{"formula": "KTa3CuO9 (Pnc2, Z = 4, diffraction)", "source": "measured", "unit cell volume [Å³]": 684.9}
{"formula": "Mn3Si (DO3, Fm-3m, 16 atoms per cell, powder, X-ray diffraction)", "source": "measured", "unit cell volume [Å³]": 187.9}
{"formula": "LaMn4Al8 (ThMn12 type, I4/mmm, Z = 2)", "source": "measured", "unit cell volume [Å³]": 419.8}
{"formula": "Sr6YScB6O18 (R-3, hexagonal axes, 96 atoms per cell, diffraction)", "source": "measured", "unit cell volume [Å³]": 1211}
{"formula": "Cs2Pb(ICl)2 (I4/mmm, 14 atoms per cell)", "source": "measured", "unit cell volume [Å³]": 600.2}
{"formula": "C3H6P3ON4Cl3 (P-1, 40 atoms per cell, 120 K, diffraction)", "source": "measured", "unit cell volume [Å³]": 520.9}
{"formula": "ZrV2 (MgCu2 type, Fd-3m, Z = 8)", "source": "measured", "unit cell volume [Å³]": 407.9}
{"formula": "Nd2Mn3Cu9As7 (P-6, 21 atoms per cell, 173 K, X-ray diffraction)", "source": "measured", "unit cell volume [Å³]": 337.1}
{"formula": "KCl (Fm-3m, 8 atoms per cell, 298 K)", "source": "measured", "unit cell volume [Å³]": 249.1}
{"formula": "Cu2Te2Br2O5 (P-4, Z = 2, 25 K, Rietveld refinement of powder neutron diffraction)", "source": "measured", "unit cell volume [Å³]": 385.2}
{"formula": "UCoAs2 (P4/nmm, Z = 2, diffraction)", "source": "measured", "unit cell volume [Å³]": 143.6}
{"formula": "Mn (α, complex cubic (58 atoms), I-43m, 58 atoms per cell)", "source": "measured", "unit cell volume [Å³]": 708.3}
{"formula": "BaFe2S3 (Cmcm, Z = 4, diffraction)", "source": "measured", "unit cell volume [Å³]": 520.9}
{"formula": "In(GaAu)2 (P63/mmc, 10 atoms per cell, single crystal, 293 K, single-crystal X-ray diffraction)", "source": "measured", "unit cell volume [Å³]": 199.3}
{"formula": "C16H16CuN4O8 (P-1, 45 atoms per cell, 293 K, diffraction)", "source": "measured", "unit cell volume [Å³]": 424.4}
{"formula": "CsTiP2O7 (P21/c, Z = 4, 153 K, diffraction)", "source": "measured", "unit cell volume [Å³]": 637.1}
{"formula": "CdYb (CsCl type, Pm-3m, 2 atoms per cell, 298 K)", "source": "measured", "unit cell volume [Å³]": 55.25}
{"formula": "PrN (rock salt, Fm-3m, 8 atoms per cell)", "source": "measured", "unit cell volume [Å³]": 136.6}
{"formula": "Cs2NaFeF6 (cubic elpasolite, Fm-3m, 40 atoms per cell, high-pressure form)", "source": "measured", "unit cell volume [Å³]": 667.4}
{"formula": "CrSe (NiAs type, P63/mmc, Z = 2, composition may deviate from nominal)", "source": "measured", "unit cell volume [Å³]": 70.6}
{"formula": "CuFeO2 (delafossite, R-3m, hexagonal axes, Z = 3, powder, 298 K, XRD)", "source": "measured", "unit cell volume [Å³]": 136.3}
{"formula": "W (bcc, Im-3m, 2 atoms per cell, powder, 300 K, synchrotron XRD)", "source": "measured", "unit cell volume [Å³]": 31.67}
{"formula": "K2Mg2(SO4)3 (langbeinite, P213, 76 atoms per cell)", "source": "measured", "unit cell volume [Å³]": 994}
{"formula": "K4B10H4O19 (C2/c, 148 atoms per cell, 293 K, diffraction)", "source": "measured", "unit cell volume [Å³]": 1637}